{"compound": "amorphous Se₃₁As₂₆Ge₂₆Ga₁₇", "method": "r2SCAN+rVV10", "remark": "a learned potential made the glass", "phonon entropy at room temperature [k_B per atom]": 4.49, "E_ZPE [meV per atom]": 28.8}
{"compound": "Pt2Te3", "space_group": "R-3m", "method": "r2SCAN+rVV10", "average atomic volume at room temperature [Å³/atom]": 24.23, "density ρ at room temperature [g/cm³]": 10.59, "static bulk modulus [GPa]": 51, "incompressibility at 0 K [GPa]": 50, "incompressibility at room temperature [GPa]": 45, "Cp at room temperature [J/(mol K)]": 122.5, "measured": "volume = 23.54 Å³/atom (diffraction)"}